With PET-OMat-S (machine-learned potential), we obtain for Sr₂BeAs₂ in #36 a lowest optical phonon frequency at Γ (imaginary shown as negative) of 63.09 cm⁻¹.
Calculations on MnRhCoAl in #111 with MACE-MPA-0 (machine-learned potential) yield a transverse elastic wave velocity in the polycrystal of 3.365 km/s and an elastic-constant Debye temperature TD of 476.2 K.
With r2SCAN, we obtain for Ca₂Au₃Sn₂ in #166 a R(450 nm) of 61 %, a R(550 nm) of 60 %, a R(633 nm) of 57 % and a R(650 nm) of 57 %.
Calculations on stannite Ag₂ZnSnS₄ with PET-OMAD-S+D3(BJ) (machine-learned potential) yield an average volume per atom of 21.5 Å³/atom.
With PBEsol, we obtain for a neutral Y-on-Co antisite (Y_{Co}) in NaYCo₄O₈ in #216 (28 atoms per supercell) a mean radial displacement of the defect's first coordination shell (positive outward) of 0.251 angstrom.
With r2SCAN, we obtain for Cu2O in P21/m a shortest Cu–O bond length of 1.86 angstrom.
With PET-OMat-S (machine-learned potential), we obtain for Ta₂Co₂Al in #127 (-1.5% equibiaxial strain in (001)) an average volume per atom of 14.4 Å³/atom.
With r²SCAN+rVV10, we obtain for F-43m GaP(110) on F-43m ZnS(110) an interfacial work of separation of 1.67 J/m², a minimum atom–atom distance between film and substrate of 2.32 angstrom and an interfacial dipole of 0.0397 eV.
With Stillinger-Weber (force field), we obtain for Hg₃Zn₄S₃Te₄ in #160 a stiffness matrix element C44 of 19.47 GPa, a ν_VRH of 0.357, a polycrystalline longitudinal sound velocity of 3.888 km/s, a transverse elastic wave velocity in the polycrystal of 1.833 km/s and an elastic-constant Debye temperature TD of 206.3 K.
With r²SCAN+SOC, we obtain for Na₃GaCr₂O₆ in #12 a Cr orbital moment for magnetization along [103] of -0.025 μ_B and an orbital moment per Cr atom (M ∥ a) of -0.023 μ_B.
With r2SCAN, we obtain for SrLa2MgRh in P4/mmm a density of states at the Fermi level of 0.58 per eV per atom.
Calculations on KMgP in #129 with r2SCAN yield a lattice parameter a of 4.441 angstrom, a cell parameter along the c axis of 7.565 angstrom, a ρ of 2.101 g/cm³, a nearest-neighbor distance averaged over all atoms of 2.885 angstrom and a mean separation ⟨d⟩ between phosphorus and its 4 closest neighbors of 2.623 angstrom. Measurements on KMgP (P4/nmm) find a = 4.446, c = 7.544 Å.
With r²SCAN+rVV10, we obtain for AuSn₂SiAs₃ in #1 a formation energy per atom of -0.07 eV atom⁻¹.
With HSE06, we obtain for CaMgO₂ in #59 a calculated energy gap of 5.95 eV.
Calculations on La2AuSi in P21/m with r2SCAN yield an imaginary part of the dielectric constant due to interband transitions at 0.5 eV of 34, an imaginary part of the dielectric constant due to interband transitions at 0.75 eV of 22, an imaginary part of the dielectric constant due to interband transitions at 1 eV of 26, an imaginary part of the dielectric constant due to interband transitions at 1.25 eV of 21, an imaginary part of the dielectric constant due to interband transitions at 1.5 eV of 20 and an imaginary part of the dielectric constant due to interband transitions at 2 eV of 18.
Calculations on a Bi-site vacancy (V_{Bi}) in half-Heusler DyPdBi (at the chemical potential limit most favorable to the defect) with r²SCAN with HSE06 band edges yield an E_form (EF at midgap) of 3.11 eV.
With r2SCAN, we obtain for Cd2Re2O7 in Fd-3m an average volume per atom of 12.2 Å³/atom. In experiments on it, the volume is 12.13 Å³/atom (diffraction).
Calculations on CaMgB₁₄ in #74 (at 300 kelvin) with r2SCAN yield a cubic anharmonic force as a percentage of the harmonic force at classical thermal displacements of 12, a percentage share of four-phonon interactions in the scattering of heat-conducting phonons of 6 and an off-diagonal contribution to lattice thermal conductivity in percent of 2.
With r2SCAN, we obtain for NiIr₄In₅ in #123 an unscreened free-carrier plasma energy ħω_p of 5.40 eV, a smallest principal value of unscreened ħω_p of 5.07 eV, a lowest plasmon energy of 14.69 eV, a LSPR quality factor −ε′/ε″ (λ = 633 nm) of 0.06, a solar absorptivity of the opaque material of 42 % and a fraction of daylight transmitted by a 10-nm-thick film of 35 %.
With r2SCAN, we obtain for Sr2Zn2SiN4 in C2/c a formation energy per atom of -0.82 eV atom⁻¹.
Calculations on cubic Y₃Al₅O₁₂(110) grown on orthorhombic LaLuO₃(001) with r²SCAN+rVV10 yield a minimum atom–atom distance between film and substrate of 1.75 angstrom.
Calculations on In₂AlP₂Sb in #156 with r2SCAN yield a formation energy per atom of -0.36 eV atom⁻¹.
Calculations on Ag₆SbAsS₆ in #146 with r2SCAN yield a conduction-band density-of-states effective mass of 0.95 m0, a conduction band effective density of states Nc at 300 K of 2.3e+19 cm^-3, an energy separation between the two lowest conduction bands of 0.52 eV, a mh* of 0.57 m0, a valence band DOS mass of 0.60 m0 and an effective density of states in the valence band at 300 K of 1.2e+19 cm^-3.
With r²SCAN with HSE06 band edges, we obtain for a S-on-Se antisite (S_{Se}) in Ca₃SeS₂ in #164 (at the chemical potential limit most favorable to the defect) an E_form (EF at midgap) of -0.05 eV.